Simulation summary

crystal & space group & system & theory & remark & result & lab value \\
\hline
CuZn₃InS₅ & P1, triclinic & - & DFT (r2SCAN) & signs depend on the cell's orientation & d21 coefficient 0.1 pC/N; d22 coefficient 0.1 pC/N; d23 coefficient -0.1 pC/N; d24 coefficient -0.1 pC/N; d25 coefficient 0.0 pC/N; d26 coefficient -4.3 pC/N & - \\
GeAsS & Pnna & holes & r2SCAN with spin–orbit coupling & - & thermopower at 600 K for a doping level of 1e+18 cm⁻³ 740 μV K⁻¹; thermopower at 600 K for a doping level of 1e+19 cm⁻³ 542 μV K⁻¹; thermopower at 600 K for a doping level of 1e+20 cm⁻³ 346 μV K⁻¹; thermopower at 600 K for a doping level of 1e+21 cm⁻³ 160 μV K⁻¹ & - \\
La₆MoO₁₂ & R3̄, rhombohedral & (213̄4) surface plane, 2 O termination above La₆MoO₈ & DFT (r2SCAN) & - & filled surface-state position with respect to the VB maximum 0.48 eV; mean in-plane tensile surface stress 0.1 N/m & - \\
T-YTaO₄ & - & (001) surface plane, 2 O termination above YTa, from the bulk band edges & DFT (r2SCAN) & - & surface ionization energy 7.84 eV & - \\
Sc3IrCu & Cmcm & - & DFT (r2SCAN) & - & calculated band gap 0.00 eV & - \\
GeSiS3 & P21/c & holes & r2SCAN with spin–orbit coupling & - & thermopower at 300 K for a doping level of 1e+18 cm⁻³ 656 μV K⁻¹; thermopower at 300 K for a doping level of 1e+19 cm⁻³ 458 μV K⁻¹; thermopower at 300 K for a doping level of 1e+20 cm⁻³ 263 μV K⁻¹; thermopower at 300 K for a doping level of 1e+21 cm⁻³ 91 μV K⁻¹ & - \\
CaCuScTe₃ & P2₁/m, monoclinic & - & r2SCAN with spin–orbit coupling & The undoped crystal's own electrons and holes change the coefficient by 10 μV/K or more up to 10¹⁹ per cm³ at 600 K and up to 10²⁰ at 900 K, and the second set's often at heavier doping and lower temperature too. Those values, of which some even have their sign reversed, hang on the gap, and on giving electrons and holes the same relaxation time. r2SCAN usually makes a gap too narrow. HSE06 gives these bands a gap of 0.70 eV & intrinsic carrier concentration at 300 K 8.8e+16 cm⁻³; intrinsic carrier concentration at 600 K 3.6e+18 cm⁻³; intrinsic carrier concentration at 900 K 1.6e+19 cm⁻³ & - \\
NaCo₂F₅ & Cmcm, orthorhombic & - & r2SCAN+U & - & B/G 3.20; speed of sound (longitudinal) 5.26 km/s; shear sound velocity 2.47 km/s; average sound velocity 2.78 km/s; T_Debye 354 K; glass limit of κ_lat 1.0 W m⁻¹ K⁻¹ & - \\
C₁₂H₈CoN₄O₂ & P2₁/c, monoclinic & - & r2SCAN+rVV10 shifted to the HSE06 gap & - & n(589 nm) at 39° from the a axis 1.70; 589 nm refractive index for polarization 40° off the c-axis 1.98; RI at 589 nm (along b) 2.03 & - \\
Y4Al2O9 & P21/c & Al vacancy, site 4e at 0.22 0.18 0.63 & r2SCAN with HSE06 band edges & further charges may be stable & N_unpaired (q = +3) 0.00; N_unpaired (q = +2) 1; N_unpaired (q = +1) 0.00; N_unpaired (q = 0) 1; N_unpaired (q = -3) 0.00 & - \\
HgInTeI & P3m1, trigonal & (0001) biaxial strain, ε = +1.6% & DFT-LDA & - & ΔE vs. the undeformed cell 2.306 meV per atom; half-trace of the in-plane stress tensor (compression negative) 0.670 GPa & - \\
AsClF₂ & Ama2, orthorhombic & - & r2SCAN+rVV10 shifted to the HSE06 gap & - & na(589 nm) 1.63; RI at 589 nm (along b) 1.90; index of refraction along c at a wavelength of 589 nm 1.63 & - \\
Sc₆WO₁₂ & R3̄, rhombohedral & at 1.5 GPa & PET-OMat-S+D3(BJ) (machine-learned potential) & - & mean atomic volume 11.4 A^3/atom & Sc6WO12 (R-3) at ambient pressure: volume = 11.66 Å³/atom (diffraction) \\
MnNiGa₂ & P4/mmm, tetragonal & - & DFT (r2SCAN) & - & modulus of rigidity (G) 54.0 GPa; elastic modulus (E) 141 GPa; Poisson coefficient 0.31; density 8.14 g/cm3; universal anisotropy index A^U 2.1 & - \\
W & - & - & DFT (r2SCAN) & - & crystal cohesive energy 7.98 eV/atom & cohesive energy = 8.9 eV per atom (0 K) \\
CaGa₂O₄ & Pna2₁, orthorhombic & free holes & HSE06 with spin–orbit coupling & The holes are so heavy that they may hop rather than move in bands, which the calculation assumes & thermopower at 300 K for a doping level of 1e+18 cm⁻³ 746 μV K⁻¹; thermopower at 300 K for a doping level of 1e+19 cm⁻³ 547 μV K⁻¹; thermopower at 300 K for a doping level of 1e+20 cm⁻³ 349 μV K⁻¹; thermopower at 300 K for a doping level of 1e+21 cm⁻³ 154 μV K⁻¹ & - \\
Ge2OF2 & C2/m & - & r2SCAN+rVV10 & - & me* 1.40 m_e & - \\
Ni₆PdPt & Fm3̄m, cubic & double counting: fixed, bands: pbesol, kelvin: 600 & PBEsol+DMFT at 600 K with a fixed double counting, paramagnetic & - & charge gap of the paramagnetic DMFT solution 0.0 eV; DMFT mass renormalization 2.00; DMFT Sommerfeld coefficient Cel/T per formula unit 117.3 mJ/(mol K²); largest long-lived local moment along one axis in paramagnetic DMFT 0.30 μB; largest DMFT instantaneous local moment m_inst along the spin quantisation axis 1.05 μB & - \\
Cs2TiI6 & Fm-3m & temperature: 600, doping: 21 & r2SCAN with spin-orbit coupling & - & m*_cond (n-type, n = 10²¹ cm⁻³, T = 600 K) 4.63 m_e; maximum n-type power factor at 600 K (τ = 10 fs) 16.8 μW/(cm K²); maximum n-type power factor along the best axis at 600 K (τ = 10 fs) 16.8 μW/(cm K²); inertial (conductivity) effective mass at 10²¹ holes/cm³ and 600 K 1.43 m_e; peak thermoelectric power factor (PF) for holes at 600 K with a constant relaxation time of 10 fs 44.5 μW/(cm K²); peak thermoelectric power factor (PF) for holes along the most favourable axis at 600 K with a constant relaxation time of 10 fs 44.5 μW/(cm K²) & - \\
K₂NaCdBr₅ & Cmc2₁, orthorhombic & - & r2SCAN+rVV10 & - & principal EFG component Vzz at the Na site 0.43 ×10²¹ V/m²; (Vxx − Vyy)/Vzz at the Na site 0.77; magnitude of the Na quadrupole coupling constant 1.07 MHz; Na NQR frequency ν_NQR (highest line) 0.587 MHz; principal EFG component Vzz at the Cd site -4.85 ×10²¹ V/m²; (Vxx − Vyy)/Vzz at the Cd site 0.05 & - \\
amorphous InGaZnO (atomic ratio In:Ga:Zn:O = 14.3:14.3:14.3:57.1) & - & Te_Ga center, site average & hybrid DFT (HSE06) & this method failed its lab check; a learned potential made the glass; only 3 of 6 sites gave a value; often metastable & (1+/0) thermodynamic transition level above the valence band edge 3.70 eV; (1+/0) thermodynamic transition level below the conduction band edge -0.95 eV & - \\
Mg₂Co₃ & C2/m, monoclinic & - & DFT (r2SCAN) & - & number of interstitial electrons per formula unit 0.03 & - \\
TlAu₂GaS₄ & I4̄, tetragonal & - & HSE06+D3 & - & formation energy -0.22 eV/atom & - \\
KSrBiCl₆ & P3̄1c, trigonal & - & r2SCAN+rVV10 & - & E_hull 49 meV per atom; cohesive energy Ec 3.49 eV/atom; density 3.11 g/cm3; formation energy with SOC -1.967 eV/atom & - \\
InSbSe & Cm, monoclinic & - & r2SCAN+rVV10 and r2SCAN & signs depend on the cell's orientation & piezoelectric stress constant (e31) -0.16 C/m2; piezoelectric stress constant (e32) -0.43 C/m2; piezoelectric stress constant (e33) -0.70 C/m2; piezoelectric stress constant (e35) -0.21 C/m2 & - \\
SnSbAsSe & R3m, rhombohedral & - & r2SCAN+rVV10 & has imaginary modes; without LO-TO splitting & maximum zone-center phonon frequency (no LO-TO splitting) 255 cm⁻¹ & - \\
FeCo(110) grown on ZnSnAs₂(110) & - & - & r2SCAN+rVV10 & this method failed a lab check: work of separation & work of interfacial separation 2.47 J/m2 & - \\
Ta2MoGe2Si4 & C222 & - & SCAN & - & density of states N(E) averaged over approximately EF ± 0.2 eV 0.226 states/eV per atom & - \\
bixbyite In2O3 & Ia-3 & C on O's site next to W on In's site & hybrid DFT (HSE06) & C_O–W_In(+6) has rearranged away from the named sites; the host may rearrange around C_O–W_In(+6); C_O–W_In(+6) may not be converged; the host may rearrange around C_O(+4); a level of C_O–W_In may be missing & pairing energy (positive = bound) for (C_O–W_In)•••••• from C_O•••• + W_In••• + e⁻ -2.35 eV & - \\
Rh₄AuZnGa₂ & P4/mmm, tetragonal & - & DFT (r2SCAN) & - & principal EFG component Vzz at the Rh site -1.72 ×10²¹ V/m²; (Vxx − Vyy)/Vzz at the Rh site 0.39; principal EFG component Vzz at the Zn site -0.14 ×10²¹ V/m²; (Vxx − Vyy)/Vzz at the Zn site 0.00; magnitude of the Zn quadrupole coupling constant 0.408 MHz; Zn NQR frequency ν_NQR (highest line) 0.122 MHz & - \\
CdGa₂O₄ & P4̄2m, tetragonal & (001) biaxial strain, ε = +1.2% & DFT (PBEsol) & - & minimum optical phonon frequency ω_min at the Γ point (imaginary modes negative) 87.58 cm⁻¹; mean high-frequency relative permittivity 4.024; directionally averaged long-wavelength refractive index 2.006 & - \\
Cu(IO3)(OH) & Pnma & - & r2SCAN+rVV10 & - & me* along b 4.2 m_e; me* along a 7.0 m_e; electron effective mass along the c axis 21 m_e & - \\